Calculated properties

compound, space group, system, method, result, experimental value
tetragonal Si2 Ta1, "I4/mmm, No. 139", spin-orbit: if heavy, "Eliashberg theory (on r2SCAN's linear response, with PBEsol's spin-orbit correction)", "superconducting critical temperature Tc (isotropic Migdal–Eliashberg, r2SCAN, with any spin–orbit coupling correction) 0.0 K; Tc (anisotropic Eliashberg, r2SCAN, any SOC correction included) 0.0 K; λep (r2SCAN, with any SOC correction) 0.31; r2SCAN logarithmically averaged phonon energy ħω_log, with the spin-orbit coupling correction if any 25.6 meV; r2SCAN electronic specific heat coefficient γ, including any spin-orbit correction 2.41 mJ/(mol K²); product λ⟨ω²⟩ of EPC constant and mean square phonon frequency in r2SCAN, with any SOC correction 295 meV²", Si2 Ta1 (P6222): Sommerfeld coefficient = 3.21 mJ/(mol K²) (low-temperature specific heat)
cubic Sb1 Ta3, "Pm-3n, No. 223", spin-orbit: if heavy, "Eliashberg theory (on r2SCAN's linear response, with PBEsol's spin-orbit correction)", "superconducting critical temperature Tc (isotropic Migdal–Eliashberg, r2SCAN, with any spin–orbit coupling correction) 0.0 K; Tc (anisotropic Eliashberg, r2SCAN, any SOC correction included) 0.0 K; λep (r2SCAN, with any SOC correction) 0.33; r2SCAN logarithmically averaged phonon energy ħω_log, with the spin-orbit coupling correction if any 14.5 meV; r2SCAN electronic specific heat coefficient γ, including any spin-orbit correction 3.13 mJ/(mol K²); twice the first moment of the Eliashberg function α²F(ω) 87 meV²", "Sommerfeld coefficient = 4.28 mJ/(mol K²) (in a somewhat non-stoichiometric sample, from the heat capacity, on a sintered polycrystal)"